First-principles data

Formula, Symmetry, System, expt., Theory, Atomic volume [Å³ per atom]
AlZnP2N5, Cm, -, -, r2SCAN, 10.7
germanium(IV) oxide, Pnma, -, GeO2 (P42/mnm): volume 9.26 Å³/atom (diffraction), SevenNet-0 (machine-learned potential), 10.6
ScYSe2, R3m, -, -, mBEEF, 22.5
GaSb2SeS3Cl, P2_1/m, -, -, r²SCAN+rVV10, 25.9
BaSeBr, Immm, under uniaxial strain of -1.5% in the [010] direction, -, r2SCAN, 36.8
LaScO2Se, Cmcm, +2.4% uniaxial strain along [100], -, PBEsol, 17.7
RuBi2LaO8, Cmmm, -, -, r2SCAN, 15.3
CuAgZn, P3m1, -, -, PBEsol, 14.0
ordered WTe0.75S1.25, Cm, -, -, r²SCAN+rVV10, 21.0
stannite CdCu2SiTe4, -, -, -, PET-MAD-S 1.6 (machine-learned potential), 28.0
PtHoGe, Pnma, -, -, r2SCAN, 19.0
Cu5Zr3, P4/mmm, -, -, r2SCAN, 15.8
rock-salt yttrium monoarsenide, Fm-3m, -, volume 24.21 Å³/atom (diffraction), r2SCAN, 24.7
Al2ZnY2, C2/m, -, -, r2SCAN, 22.3
ordered Hf0.75Zr0.25, Pmm2, -, -, optB88-vdW, 22.4
ordered Ba0.5Sr0.5Cl2, P4/mmm, (110) plane strained biaxially by +0.8%, -, LDA, 28.1
Pd3TaSi5, Imm2, -, -, PBEsol, 16.4
TlYTe2, R-3m, -, -, r²SCAN+rVV10, 34.1
Sn4PtRh3, Pm, -, -, r2SCAN, 19.0
GeSiAs2, R3m, -, -, r²SCAN+D4, 23.5
RbSrSb, P4/nmm, -, -, r2SCAN, 46.2
NiPb2LiO6, P1, -, -, r²SCAN+U, 11.6
Mo2TaB2, P4/mbm, (001) plane strained biaxially by +2.4%, -, r2SCAN, 12.2
ZnPbO2, P3_121, -, -, r2SCAN, 16.0
magnesium carbodiimide, Pnnm, -, -, r²SCAN+rVV10, 10.3
Al4Mn3La12Se28, P1, -, -, r²SCAN+rVV10, 26.0
indium trifluoride, R-3c, non-spin-polarized, InF3 (R-3c): volume 15.19 Å³/atom (diffraction), r²SCAN+rVV10, 14.0
Mo3WSSe7, P3m1, -, -, rVV10, 21.0
Mn3TcPo4, Pban, -, -, r²SCAN+rVV10, 29.6
Sc2LaO4, Cmcm, -, -, r2SCAN, 12.7
CdGe(As1−xPx)2 (x = 0.625), I-42d, statistically disordered mixed crystal, -, r²SCAN+rVV10, 23.2
ordered Zr0.5Ti0.5Ta5, C2/m, -, -, EAM (force field), 18.3